Calculated properties

V3O5(OH) (Cm)
functional: r2SCAN+U+rVV10
volume per atom: 10 Å^3/atom

3R-WS2 (R3m), sheet, 3 layers
functional: PET-OMat-S+D3(BJ) (machine-learned potential)
cleavage energy: 0.6 J m-2

fluorite-type CoSi2 (Fm-3m, no. 225), (1 1 0) facet, film 9.4 angstroms in thickness
functional: rev-vdW-DF2
work function φ: 5.1 eV
measured: CoSi2 (Fm-3m): work function 4.77 eV (photoemission in ultrahigh vacuum)

(AsI3)(PI3) (R3)
functional: r2SCAN+rVV10
E_f: -0.1 eV atom⁻¹

RhAsS (P2_13, no. 198)
functional: r2SCANh
net magnetic moment μ: 0.0 μ_B/atom

Ta5NbN6 (Pmm2, no. 25), substitutional O impurity at the N site (site 3 of 4), substitution level 1/12
functional: GGA-PBEsol
density of electronic states g(E) within roughly 0.4 eV on either side of the Fermi level: 0.139 states/eV per atom

BaMgSiO4 (P6_3, no. 173)
functional: HSE
calculated direct band gap: 5.90 eV

AlB3N4 (P-43m)
functional: MS2
harmonic mean of the directional hole effective masses: 0.653 m₀